Calculated properties

| Compound | Space group | Case | expt. | Functional | B0 [GPa] |
|---|---|---|---|---|---|
| TiW4Si10 | I4/mmm | - | - | DFT (r2SCAN) | 214 |
| Er2Cu2In intermetallic | P4/mbm | - | - | DFT (r2SCAN) | 82 |
| ScZnSn intermetallic | P63/mmc | - | - | DFT (r2SCAN) | 74 |
| lanthanum tin sulfide (La6SnS5) | C2/m | - | - | r²SCAN+rVV10 | 77 |
| Cd2Pb4Se5Te | P-3m1 | - | - | PET-MAD-S 1.6 (machine-learned potential) | 50 |
| barium neodymium gallium oxide (BaNdGaO4) | P212121 | - | - | DFT (r2SCAN) | 110 |
| La3FeTl intermetallic | P63/mmc | - | - | DFT (r2SCAN) | 39 |
| rubidium copper chloride (Rb2CuCl4) | Cmce | - | - | revPBE+D3 | 16 |
| Na2O | Fm-3m | - | bulk modulus = 55.6 GPa (synchrotron powder X-ray diffraction in a diamond anvil cell) | DFT (r2SCAN) | 53 |
| YTiB4 | Pmmm | 1 + 1 superlattice | - | DFT (PBEsol) | 207 |
| SrMg2Ag2Sn2 intermetallic | R-3m | - | - | DFT (r2SCAN) | 48 |
| Y8Ag2Zn | C2/m | - | - | DFT (r2SCAN) | 52 |
| yttrium gold antimonide (Y3Au3Sb4) | I-43d | - | - | DFT (r2SCAN) | 86 |
| Cu6Pd3Te5 | I4/mmm | - | - | r²SCAN+rVV10 | 90 |
| CdCu2GeTeSSe2 | Cm | - | - | DFT (PBEsol) | 65 |
| ZrHfSeS5 | Pm | - | - | r²SCAN+rVV10 | 42 |
| manganese palladium platinum arsenide (MnPd4PtAs) | P4/mmm | - | - | DFT (r2SCAN) | 170 |
| Ra3Ac(BO3)3 | R-3 | - | - | DFT (r2SCAN) | 59 |
| YCrRh6 intermetallic | P4/mmm | - | - | DFT (PBEsol) | 223 |
| Hf3Co2Si3 | Cmcm | - | - | DFT (r2SCAN) | 178 |
| cobalt nickel silicide (CoNi5Si3) | Amm2 | - | - | DFT (r2SCAN) | 221 |
| Li2ThPt2 | R-3m | - | - | DFT (r2SCAN) | 89 |
| manganese rhodium sulfide (MnRhS4) | P21/c | - | - | DFT (r2SCAN) | 162 |
| cesium rubidium palladium hydride (CsRbPdH4) | I-4m2 | - | - | HISS | 13 |
| rock-salt ScS | - | - | - | DFT (PBEsol) | 111 |
| RbZr2(PO4)3 | R-3c | - | - | DFT (r2SCAN) | 123 |
| Mg3AgAu2 | P-3m1 | - | - | DFT (r2SCAN) | 84 |
| Fe2CoZnN | P4/mmm | - | - | DFT (r2SCAN) | 196 |
| Ga2Cu2SeS3 | C2 | - | - | r²SCAN+rVV10 | 85 |
| dysprosium rhodium germanide (Dy4Rh7Ge6) | Im-3m | - | - | DFT (r2SCAN) | 147 |
| BaCrO4 | Pnma | - | bulk modulus = 53.3 GPa (powder, synchrotron X-ray diffraction in a diamond-anvil cell with helium) | r²SCAN+U | 55 |
| strontium zinc fluoride (Sr2ZnF6) | P21/c | - | - | DFT (r2SCAN) | 44 |